GaP; DFT (r2SCAN); E$_{hull}$: 0.0 meV/atom; cohesive energy (E$_{coh}$): 3.64 eV atom⁻¹; crystallographic density D$_x$: 4.13 g/cc [experiment: cohesive energy 3.56 eV per atom, density 4138 kg/m³ (zincblende, 298 K)]
tetragonal KLa$_2$PtO$_5$ [P4/mbm]; hybrid DFT (HSE06); calculated electronic band gap: 1.29 eV
rock salt ZnTe [Fm$\bar{3}$m]; vdW-DF3-opt2; calculated electronic band gap: 0.00 eV [experiment: ZnTe (F-43m): band gap 2.39 eV (2 K)]
orthorhombic FeZn [Pmma]; DFT (r2SCAN); iron 3d density of states at the Fermi energy per eV per iron atom: 0.57; zinc 3d density of states at the Fermi energy per eV per zinc atom: 0.011
rhombohedral Cs$_2$NaBiCl$_6$ [R$\bar{3}$]; r2SCAN+rVV10; hole effective mass in the ab plane: 3.1 m₀; hole mass parallel to the c-axis: 2.8 m₀
monoclinic LaAu$_2$Al$_3$ [C2/m]; DFT (r2SCAN); average QTAIM atomic volume of La: 22.1 Å3; average QTAIM atomic volume of Au: 32.9 Å3; average QTAIM atomic volume of Al: 10.7 Å3
cubic YRh$_7$ [Fm$\bar{3}$m]; DFT (r2SCAN); Re(ε) at 633 nm: -26; dielectric loss factor ε″ at 633 nm wavelength: 23
rhombohedral ordered AlTe$_{0.5}$S$_{0.5}$ [R3m]; DFT (PBEsol); DOS near E$_F$ (about ±0.2 eV): 0.280 states/eV per atom; ⟨v$_F$⟩: 6.847 10⁵ m/s
ZnInGe3 [Cm]; PET-OMAD-S (machine-learned potential) (remark: without LO-TO splitting); highest Γ-point phonon frequency: 224 1/cm
orthorhombic ordered Ba$_{0.5}$Sr$_{1.5}$Sn [Pmc2$_1$]; r2SCAN shifted to the HSE06 gap; index of refraction along a at a wavelength of 589 nm: 3.60; n$_b$(589 nm): 3.88; refractive index n in the crystallographic c direction at λ = 589 nm: 3.60
tetragonal MgGeSb$_2$ [I$\bar{4}$2d], hydrogen at an interstitial site, growth conditions giving the lowest defect formation energy; r2SCAN+rVV10 with HSE06 band edges; formation energy at the VBM for charge state +1: 1.16 eV; formation energy at the VBM for charge state 0: 2.00 eV; formation energy at the VBM for charge state -1: 2.17 eV
GaN, oxygen–tin complex ($\mathrm{O_{N}}$–$\mathrm{Sn_{Ga}}$); DFT (r2SCAN); metastable E(2+/1+) - E$_{VBM}$: 1.92 eV; metastable E(1+/0) - E$_{VBM}$: 1.83 eV
orthorhombic ZrMo$_3$B$_2$C$_2$ [Amm2]; DFT (r2SCAN); intraband plasma frequency: 4.37 eV; RMS Fermi velocity: 5.04 ×10⁵ m/s; resistivity–mean free path product (ρλ): 13.8 ×10⁻¹⁶ Ω m²; plasma frequency along the direction where it is lowest: 2.36 eV; maximum plasma energy ħω_p: 5.10 eV; product of resistivity and electron mean free path along the most favourable axis: 10.2 ×10⁻¹⁶ Ω m²
orthorhombic ZnScRhO$_4$ [Imma]; DFT (r2SCAN); VBM shift per unit temperature at 300 K excluding lattice expansion: 0.16 meV/K; fixed-lattice zero-point renormalisation of the valence band edge: 159 meV; valence band edge shift at 300 K (fixed lattice): 177 meV
monoclinic Mg$_8$Rh$_2$Cu [C2/m]; DFT (r2SCAN); rhodium 4d density of states at the Fermi energy per eV per rhodium atom: 0.31; copper 3d density of states at the Fermi energy per eV per copper atom: 0.060
stannite-type Cu$_2$ZnSiTe$_4$, electrons; r2SCAN+SOC (remark: The undoped crystal's own electrons and holes change the coefficient by 10 μV/K or more up to 10¹⁸ per cm³ at 600 K and up to 10¹⁹ at 900 K, and the second set's often at heavier doping and lower temperature too. Those values hang on the gap, and on giving electrons and holes the same relaxation time. r2SCAN usually makes a gap too narrow. HSE06 gives these bands a gap of 0.84 eV); Seebeck coefficient (1e+18 cm⁻³ doping, 900 K): -111 μV K⁻¹; Seebeck coefficient (1e+19 cm⁻³ doping, 900 K): -246 μV K⁻¹; Seebeck coefficient (1e+20 cm⁻³ doping, 900 K): -169 μV K⁻¹; Seebeck coefficient (1e+21 cm⁻³ doping, 900 K): -78 μV K⁻¹